First-principles data

Q: What does r2SCAN+rVV10 give for C20H10CoN12 (P-1, no. 2)?
A: The critical temperature for antiferromagnetic order is 1.1 K, the magnetic transition temperature (MFA) is 8.2 K, the paramagnetic Curie temperature θp is -8.2 K, the energy width of the spin-wave spectrum is 1.4 meV and the maximum magnon propagation speed is 1.5 km/s.

Q: What does r²SCAN give for Ru2Cu3LiO6 (C2/m, no. 12)?
A: The critical temperature for antiferromagnetic order is 158 K, the magnetic transition temperature (MFA) is 372 K, the paramagnetic Curie temperature θp is 348 K, the energy width of the spin-wave spectrum is 216 meV, the maximum magnon propagation speed is 4.6 km/s and the min. magnon speed is 2.6 km/s.

Task: estimate the r²SCAN result for PtPdBaO6 (P312, no. 149).
Answer: critical temperature for antiferromagnetic order 126 K, magnetic transition temperature (MFA) 156 K, paramagnetic Curie temperature θp 58 K, energy width of the spin-wave spectrum 54 meV and maximum magnon propagation speed 13 km/s

Q: What does r²SCAN give for WTaCa2O6 (P21/m, no. 11)?
A: The critical temperature for antiferromagnetic order is 222 K, the magnetic transition temperature (MFA) is 425 K, the paramagnetic Curie temperature θp is -404 K, the energy width of the spin-wave spectrum is 95 meV, the maximum magnon propagation speed is 51 km/s and the min. magnon speed is 15 km/s.

Q: What does r²SCAN give for Ba3Fe2O5Br2 (I213)?
A: The critical temperature for antiferromagnetic order is 597 K, the magnetic transition temperature (MFA) is 1150 K, the paramagnetic Curie temperature θp is -1120 K, the energy width of the spin-wave spectrum is 128 meV and the maximum magnon propagation speed is 40 km/s.

Task: estimate the r2SCAN+U result for GdFe3(BO3)4 (P3121).
Answer: critical temperature for antiferromagnetic order 41 K, magnetic transition temperature (MFA) 71 K, paramagnetic Curie temperature θp -63 K, energy width of the spin-wave spectrum 8.9 meV, maximum magnon propagation speed 0.86 km/s and min. magnon speed 0.66 km/s
In experiments on GdFe3(BO3)4 (P3121), the Néel temperature is 37 K (for Fe, of the Fe moments, by specific heat and spectroscopy, on a single crystal).

Q: What does r2SCAN+U+rVV10 give for VMgBr4 (P2/m, no. 10)?
A: The critical temperature for antiferromagnetic order is 12 K, the magnetic transition temperature (MFA) is 33 K, the paramagnetic Curie temperature θp is -38 K, the energy width of the spin-wave spectrum is 5.7 meV, the maximum magnon propagation speed is 3.2 km/s and the min. magnon speed is 0.83 km/s.

Task: estimate the r²SCAN result for RhPdF6 (P21/c, no. 14).
Answer: critical temperature for antiferromagnetic order 45 K, magnetic transition temperature (MFA) 62 K, paramagnetic Curie temperature θp 24 K, energy width of the spin-wave spectrum 56 meV, maximum magnon propagation speed 17 km/s and min. magnon speed 5.6 km/s

Task: estimate the r2SCAN+U result for Cu2KH3S2O10 (C2/m, no. 12).
Answer: critical temperature for antiferromagnetic order 4.2 K, magnetic transition temperature (MFA) 6.1 K, paramagnetic Curie temperature θp -2.4 K, energy width of the spin-wave spectrum 4.1 meV, maximum magnon propagation speed 1.3 km/s and min. magnon speed 0.69 km/s

Q: What does r²SCAN give for AuFeZr2 (P4/mmm, no. 123)?
A: The critical temperature for antiferromagnetic order is 697 K, the magnetic transition temperature (MFA) is 1010 K, the paramagnetic Curie temperature θp is 887 K and the energy width of the spin-wave spectrum is 354 meV.

Q: What does r²SCAN give for gadolinium pyrogermanate (C2/m, no. 12)?
A: The critical temperature for antiferromagnetic order is 3.5 K, the magnetic transition temperature (MFA) is 8.9 K and the paramagnetic Curie temperature θp is -8.8 K.

Task: estimate the r2SCAN+U result for chiolite-type Cr3Na5F14.
Answer: critical temperature for antiferromagnetic order 1.7 K, magnetic transition temperature (MFA) 5.4 K, paramagnetic Curie temperature θp -2.7 K and energy width of the spin-wave spectrum 1.2 meV
In the lab, Cr3Na5F14 (chiolite type) shows a Curie-Weiss temperature of -32 K.

Task: estimate the r2SCAN+U result for TiMoP3O12 (R3c, no. 161).
Answer: critical temperature for antiferromagnetic order 0.61 K, magnetic transition temperature (MFA) 0.80 K, paramagnetic Curie temperature θp -0.58 K, energy width of the spin-wave spectrum 0.47 meV, maximum magnon propagation speed 0.25 km/s and min. magnon speed 0.21 km/s

Q: What does r2SCAN+U give for manganese(III) phosphate (P-1, no. 2)?
A: The critical temperature for antiferromagnetic order is 30 K, the magnetic transition temperature (MFA) is 50 K, the paramagnetic Curie temperature θp is -7.6 K, the energy width of the spin-wave spectrum is 8.1 meV, the maximum magnon propagation speed is 3.1 km/s and the min. magnon speed is 0.59 km/s.
In the lab, MnPO4 (phase not stated) shows a Curie-Weiss temperature of -53 K.

Task: estimate the r2SCAN+U result for Sn3MnLi2O8 (R-3m, no. 166).
Answer: critical temperature for antiferromagnetic order 7.9 K, magnetic transition temperature (MFA) 12 K, paramagnetic Curie temperature θp -15 K, energy width of the spin-wave spectrum 1.4 meV, maximum magnon propagation speed 1.1 km/s and min. magnon speed 0.43 km/s

Q: What does r2SCAN+U give for LiGa4VO8 (C2/m)?
A: The critical temperature for antiferromagnetic order is 9.0 K, the magnetic transition temperature (MFA) is 12 K, the paramagnetic Curie temperature θp is -11 K, the energy width of the spin-wave spectrum is 3.2 meV, the maximum magnon propagation speed is 1.9 km/s and the min. magnon speed is 1.2 km/s.

Q: What does r2SCAN+U+rVV10 give for VSnTlI6 (P312, no. 149)?
A: The critical temperature for antiferromagnetic order is 185 K, the magnetic transition temperature (MFA) is 374 K, the paramagnetic Curie temperature θp is 374 K and the energy width of the spin-wave spectrum is 145 meV.

Task: estimate the r²SCAN result for manganese borohydride (P-4n2, no. 118).
Answer: critical temperature for antiferromagnetic order 102 K, magnetic transition temperature (MFA) 153 K, paramagnetic Curie temperature θp -159 K, energy width of the spin-wave spectrum 16 meV and maximum magnon propagation speed 7.2 km/s

Q: What does r2SCAN+U give for InFeBi2O6 (R3, no. 146)?
A: The critical temperature for antiferromagnetic order is 10 K, the magnetic transition temperature (MFA) is 29 K, the paramagnetic Curie temperature θp is -79 K, the energy width of the spin-wave spectrum is 5.7 meV and the maximum magnon propagation speed is 3.5 km/s.

Q: What does r²SCAN give for PtIrCr2 (Pmm2, no. 25)?
A: The critical temperature for antiferromagnetic order is 1030 K, the magnetic transition temperature (MFA) is 1460 K, the paramagnetic Curie temperature θp is -1520 K, the energy width of the spin-wave spectrum is 386 meV, the maximum magnon propagation speed is 120 km/s and the min. magnon speed is 82 km/s.

Q: What does r2SCAN+U give for SnCoCdO4 (Imma, no. 74)?
A: The critical temperature for antiferromagnetic order is 6.0 K, the magnetic transition temperature (MFA) is 12 K, the paramagnetic Curie temperature θp is -28 K, the energy width of the spin-wave spectrum is 3.4 meV and the maximum magnon propagation speed is 2.0 km/s.

Task: estimate the r2SCAN+U result for BeCr2PaO6 (P1).
Answer: critical temperature for antiferromagnetic order 32 K, magnetic transition temperature (MFA) 54 K, paramagnetic Curie temperature θp -44 K, energy width of the spin-wave spectrum 10 meV, maximum magnon propagation speed 2.6 km/s and min. magnon speed 0.73 km/s

Task: estimate the r²SCAN result for Cr3GaZn2Se8 (R-3m, no. 166).
Answer: critical temperature for antiferromagnetic order 134 K, magnetic transition temperature (MFA) 207 K, paramagnetic Curie temperature θp 114 K, energy width of the spin-wave spectrum 55 meV, maximum magnon propagation speed 7.4 km/s and min. magnon speed 5.4 km/s

Q: What does r²SCAN give for GdNaO2 (I41/amd, no. 141)?
A: The critical temperature for antiferromagnetic order is 8.9 K, the magnetic transition temperature (MFA) is 17 K, the paramagnetic Curie temperature θp is -26 K, the energy width of the spin-wave spectrum is 1.6 meV, the maximum magnon propagation speed is 0.63 km/s and the min. magnon speed is 0.22 km/s.
Experimentally, it has a Néel temperature of 2.4 K. Experimentally, GdNaO2 (phase not stated) has a Curie-Weiss temperature of -15 K.

Q: What does r²SCAN give for RbLiMnSe2 (I-4m2)?
A: The critical temperature for antiferromagnetic order is 169 K, the magnetic transition temperature (MFA) is 404 K, the paramagnetic Curie temperature θp is -388 K, the energy width of the spin-wave spectrum is 45 meV and the maximum magnon propagation speed is 20 km/s.

Q: What does r²SCAN give for Ni5GeSe2 (I4/mmm, no. 139)?
A: The critical temperature for antiferromagnetic order is 96 K and the energy width of the spin-wave spectrum is 358 meV.

Q: What does r²SCAN give for Ru3Ba4NaO12 (P63mc, no. 186)?
A: The critical temperature for antiferromagnetic order is 224 K, the magnetic transition temperature (MFA) is 471 K, the paramagnetic Curie temperature θp is -496 K, the energy width of the spin-wave spectrum is 116 meV, the maximum magnon propagation speed is 24 km/s and the min. magnon speed is 16 km/s.

Task: estimate the r2SCAN+U result for NiGa2GeO6 (C2/c).
Answer: critical temperature for antiferromagnetic order 7.9 K, magnetic transition temperature (MFA) 17 K, paramagnetic Curie temperature θp 12 K, energy width of the spin-wave spectrum 8.0 meV, maximum magnon propagation speed 0.69 km/s and min. magnon speed 0.37 km/s

Q: What does r2SCAN+U give for ZrMnO3 (R-3, no. 148)?
A: The critical temperature for antiferromagnetic order is 11 K, the magnetic transition temperature (MFA) is 28 K and the paramagnetic Curie temperature θp is -57 K.

Task: estimate the r2SCAN+U result for NiTe6O13 (R-3, no. 148).
Answer: critical temperature for antiferromagnetic order 8.0 K, magnetic transition temperature (MFA) 13 K, paramagnetic Curie temperature θp -13 K, energy width of the spin-wave spectrum 3.3 meV, maximum magnon propagation speed 2.1 km/s and min. magnon speed 1.0 km/s

Task: estimate the r2SCAN+U result for RhCuAsO6 (Cc, no. 9) (remark: Some of its fitted couplings may be false, so none of these values can be relied on).
Answer: critical temperature for antiferromagnetic order 272 K, magnetic transition temperature (MFA) 406 K and paramagnetic Curie temperature θp 123 K

Task: estimate the r²SCAN result for matlockite-type gadolinium oxychloride.
Answer: critical temperature for antiferromagnetic order 7.0 K, magnetic transition temperature (MFA) 13 K, paramagnetic Curie temperature θp -21 K, energy width of the spin-wave spectrum 0.99 meV and maximum magnon propagation speed 0.27 km/s